DFT results

| compound | space group | method | remark | result | experimental value |
|---|---|---|---|---|---|
| GaN–amorphous Sc0.7Si0.3O1.65 interface | - | r2SCAN with hybrid band edges | a learned potential made the glass; this method failed a lab check: barrier for electrons | electron barrier height 2.761 eV | - |
| CoB | Pnma | r2SCAN | - | unsigned quadrupole coupling constant (QCC) of B 0.139 MHz; B NQR frequency ν_NQR (highest line) 0.079 MHz | - |
| Sc2Se3 | Fddd | r2SCAN+rVV10 | - | volumetric mass density 4.55 g cm⁻³; decomposition energy ΔEd (compound minus competing phases) -99 meV atom⁻¹; energy of cohesion 5.28 eV/atom | density = 4.55 g/cm³ (Sc2S3 type, orthorhombic, 298 K), cohesive energy = 4.91 eV per atom (heats of formation) |
| HfCo2Ga3 | P6/mmm | r2SCAN | - | unscreened free-carrier plasma energy ħω_p 2.43 eV; lowest unscreened intraband plasma energy over electric-field directions 1.70 eV; lowest-energy plasmon 16.65 eV; solar absorptivity of the opaque material 47 %; VLT (10 nm film) 32 %; width of the photon-energy range with hyperbolic dispersion 0.00 eV | - |
| Al3GaN4 | P-4m2 | sX-LDA | - | calculated direct band gap 4.306 eV | Al0.75Ga0.25N (alloy, wurtzite, P63mc): band gap = 5.25 eV (film, 300 K, deep-UV photoluminescence) |
| Cu4AlTa | F-43m | PBEsol | - | frequency of the lowest Γ-point optical mode (negative values denote imaginary frequencies) 66.09 1/cm | - |
| NiPdCu2 | P4/mmm | r2SCAN | - | formation energy 0.01 eV/atom | - |
| Sr3LaBi3 | P213 | r2SCAN+rVV10 | - | ∂Eg/∂p -38.3 meV/GPa; calculated bandgap volume deformation potential αV 1.43 eV; calculated dE_g^dir/d ln V 1.61 eV; hydrostatic bulk modulus 37.5 GPa | - |